Calculated properties

## Ba2AuBi (space group #225)
HSE06 results
computed bandgap: 0.75 eV

## CaCuSeF (space group #129), neutral vacant fluorine site, fluorine chemical potential at its upper limit
r2SCAN results
E_f (unrelaxed): 6.80 eV
total magnetic moment change ΔM: 1 μB

## Zr3Pd7Si4 (space group C2/m)
r2SCAN results
ratio of absorption cross-section to particle volume for a small sphere suspended in water at wavelengths of 400 to 700 nm: 15 μm²/μm³
ratio of absorption cross-section to particle volume for a small sphere suspended in water at wavelengths of 700 to 1350 nm: 5.1 μm²/μm³

## Al2BNP2 (space group Cm)
MS0 results
remark: doubtful
electron band mass: 0.32 mₑ

## orthorhombic LaScO3 (space group Pnma), Mg on Sc's site
r²SCAN with HSE06 band edges results
no-phonon line energy for electron trapping by the defect in charge state 0: 5.28 eV
relaxation energy for electron capture in charge state 0: 1.01 eV
average phonon energy for electron capture in charge state 0: 54 meV
lower limit on the Huang–Rhys factor for electron capture by a center of charge 0: 18.8
classical activation energy for non-radiative electron capture by a centre of charge 0: 4.52 eV
luminescence band maximum for radiative capture of an electron by the defect with charge 0: 4.27 eV

## tetragonal PbTiO3 (space group P4mm), Pb on Ti's site
r²SCAN with HSE06 band edges results
remark: further charges may be stable
PL FWHM (300 K, electron capture, initial charge -1): 0.64 eV

## Na3HoI6 (space group #5)
r²SCAN+rVV10 results
average volume of sodium atoms by Bader partitioning: 10.0 Å3
average volume of holmium atoms by Bader partitioning: 16.8 Å3
average volume of iodine atoms by Bader partitioning: 53.5 Å3

## IrSF (space group #156), under an applied pressure of 2 GPa
r²SCAN+D3(BJ) results
atomic volume: 14.7 A^3/atom

## Zn2SnO4 (dizinc stannate) (space group #91), nitrogen substitutional on oxygen, position 8d, fractional coordinates 0.26, 0.48, 0.99, growth limit with the lowest E_form for this defect
r²SCAN with HSE06 band edges results
formation energy ΔEf with the Fermi level at the center of the bandgap: 2.80 eV

## Sr2PdRhO6 (space group #12)
r2SCAN results
net magnetic moment μ: 0.30 Bohr magnetons per atom

## MgNbCo2, (110) film, about 9 Å thick
PBEsol results
computed bandgap: 0.00 eV

## Sb2O3 (diantimony trioxide) (space group #56), interstitial hydrogen atom, growth conditions giving the lowest defect formation energy
r²SCAN with HSE06 band edges results
formation energy ΔEf with the Fermi level at the center of the bandgap: 0.78 eV

## LaAuBi (space group #194)
r²SCAN+rVV10 results
average volume of lanthanum atoms by Bader partitioning: 23.5 Å3
average volume of gold atoms by Bader partitioning: 26.4 Å3
average volume of bismuth atoms by Bader partitioning: 34.4 Å3

## Ti5Si2C3 (space group R-3m)
r2SCAN results
elastic constant C11: 359 GPa
elastic constant C12: 87.3 GPa
elastic constant C13: 103 GPa
elastic constant C33: 365 GPa
elastic constant C44: 157 GPa
elastic constant C14: -0.8 GPa

## ZrNb2H6 (0 1 5) (space group #71)
r²SCAN+rVV10 results
surface energy: 1.69 J/m²

## alpha-Al2O3 (space group R-3c), C on Al's site next to Ga on Al's site
HSE06 results
remark: C_Al–Ga_Al(-5) can rearrange into a lower defect; C_Al–Ga_Al(-5) has rearranged away from the named sites; the host may rearrange around C_Al–Ga_Al(-5); some electrons of C_Al–Ga_Al(-5) may be the host's own; C_Al–Ga_Al(-5) may not be converged
total magnetic moment in charge state -5: 0 μB

## PdInTaO6 (space group #102)
r2SCAN results
palladium phonon band centre: 270 cm-1
indium phonon band centre: 177 cm-1
tantalum phonon band centre: 165 cm-1
oxygen phonon band centre: 460 cm-1

## SrPtBr6 (space group #148)
PET-OMat-S (machine-learned potential) results
remark: without LO-TO splitting
highest-frequency Γ mode without LO–TO splitting: 211 cm-1

## Lu5GaS9 (space group #2)
r2SCAN results
formation energy: -2.07 eV/atom

## CsAlO2 (caesium aluminate) (space group #141)
mBEEF results
atomic volume: 16.9 A^3/atom
expt.: CsAlO2 (Fd-3m): volume = 16.60 Å³/atom (diffraction)

## D022 VPd3 (space group I4/mmm)
r2SCAN results
vibrational Helmholtz free energy at 50 K: 28 meV/atom
vibrational Helmholtz free energy at 100 K: 24 meV/atom
vibrational Helmholtz free energy at 298 K: -27 meV/atom
vibrational Helmholtz free energy at 600 K: -166 meV/atom
vibrational Helmholtz free energy at 1000 K: -409 meV/atom

## MgSeO4 (magnesium selenate) (space group #82)
r2SCAN results
computed bandgap: 5.02 eV

## ScFe4Zn (space group F-43m)
r2SCAN results
Im ε_inter at ħω = 0.5 eV: 69
Im ε_inter at ħω = 0.75 eV: 76
Im ε_inter at ħω = 1 eV: 50
Im ε_inter at ħω = 1.25 eV: 35
Im ε_inter at ħω = 1.5 eV: 32
Im ε_inter at ħω = 2 eV: 17

## GdIrSi3 (space group I4mm)
r2SCAN results
net magnetic moment μ: 0.00 Bohr magnetons per atom